- La2YCu in P4mm: DFT-r2SCAN energy above hull 55 meV/atom, cohesive energy 4.04 eV/atom, states at Fermi level 0.92 per eV per atom, unenhanced Sommerfeld coefficient 8.64 mJ/(mol K²), density 6.10 g/cm³
- CaFe4Al8 in I4/mmm: DFT-r2SCAN vibrational entropy (50 K) 9 J/(mol K), vibrational entropy (100 K) 61 J/(mol K), vibrational entropy (200 K) 195 J/(mol K), vibrational entropy (298 K) 303 J/(mol K), vibrational entropy (600 K) 515 J/(mol K), vibrational entropy (1000 K) 677 J/(mol K)
- Cu1 Mg1 Se4 Zn2 in I-42m, tetragonal, uniaxial strain ∥ [100]: +2%, transverse dimensions constant: PBEsol+DMFT electronic heat capacity coefficient γ 10.392 mJ/(mol K²)
- Ba2 Fe1 O6 Ru1 in Fm-3m, cubic: r²SCAN+U vibrational entropy (50 K) 13 J/(mol K), vibrational entropy (100 K) 56 J/(mol K), vibrational entropy (200 K) 148 J/(mol K), vibrational entropy (298 K) 224 J/(mol K), vibrational entropy (600 K) 381 J/(mol K), vibrational entropy (1000 K) 504 J/(mol K)
- Au2Pb intermetallic: DFT-r2SCAN volume change on forming from the elements -2.11 %, heat of formation -17.88 kJ/mol, energy above competing phases -6.0 kJ/mol, Young's modulus 58.3 GPa, bulk modulus 93 GPa, shear modulus 21 GPa
- Li2ZrN2 in P-3m1, element: N: r²SCAN, harmonic ratio of the lowest phonon gap's upper edge to its lower (1 if there is no gap) by r2SCAN 1, zero-point energy by r2SCAN 77.4 meV per atom, vibrational entropy at 298 K by r2SCAN 71.0 J/(mol K), mean frequency of N's vibrations by r2SCAN 475 cm⁻¹, mean force constant of N by r2SCAN 196 N/m, root-mean-square displacement of N along one axis at 0 K by r2SCAN 0.0525 Å
- amorphous Zn50In39Sn11 oxide: r²SCAN+rVV10 (remark: a learned potential made the glass) vibrational entropy at 300 K 2.75 k_B per atom, zero-point energy 59.4 meV/atom
- Ag1 Ir1 Ni6 in Fmmm, orthorhombic: PBEsol+DMFT electronic heat capacity coefficient γ 83.12 mJ/(mol K²)
- Cu2 Ga1 Pd4 Sr1 in R-3m, rhombohedral: DFT-r2SCAN energy above hull 105 meV/atom, cohesive energy 4.00 eV/atom, states at Fermi level 0.26 per eV per atom, unenhanced Sommerfeld coefficient 4.80 mJ/(mol K²), density 8.59 g/cm³
- La1 Ni1 O3 in Imma, orthorhombic: PBEsol+DMFT electronic heat capacity coefficient γ 9.515 mJ/(mol K²); vs observed: La1 Ni1 O3 (R-3c): Sommerfeld coefficient 11.7 mJ/(mol K²) (on a single crystal)
- ordered W0.5Mo0.5Pt in Pmm2, orthorhombic: PBEsol+DMFT electronic heat capacity coefficient γ 3.800 mJ/(mol K²)
- Ga2 Ru2 Y1 in I4/mmm, tetragonal: DFT-r2SCAN energy above hull 42 meV/atom, cohesive energy 4.96 eV/atom, states at Fermi level 0.46 per eV per atom, unenhanced Sommerfeld coefficient 5.35 mJ/(mol K²), density 8.09 g/cm³
- Ca4 S8 Y3 in C2/m, monoclinic: DFT-r2SCAN energy above hull 51 meV/atom, cohesive energy 5.33 eV/atom, states at Fermi level 0.16 per eV per atom, unenhanced Sommerfeld coefficient 5.9 mJ/(mol K²), density 3.24 g/cm³
- Cr5 Ti4 V3 in Amm2, orthorhombic: DFT-r2SCAN energy above hull 87 meV/atom, cohesive energy 4.10 eV/atom, states at Fermi level 1.00 per eV per atom, unenhanced Sommerfeld coefficient 28.3 mJ/(mol K²), density 6.04 g/cm³
- InNiSb in F-43m: DFT-PBEsol lowest optical phonon at the zone centre (negative if imaginary) 142.8 cm⁻¹, mean linear thermal expansion coefficient at 300 K 14.48 10⁻⁶/K, mean Grüneisen parameter at 300 K 2.042, heat capacity at constant pressure at 300 K 75.06 J/(mol K), entropy at 298.15 K 118.05 J/(mol K)
- In1 Ru1 Sc1 Zr1 in P4mm, tetragonal: DFT-r2SCAN energy above hull 43 meV/atom, cohesive energy 5.20 eV/atom, states at Fermi level 0.08 per eV per atom, unenhanced Sommerfeld coefficient 0.76 mJ/(mol K²), density 7.49 g/cm³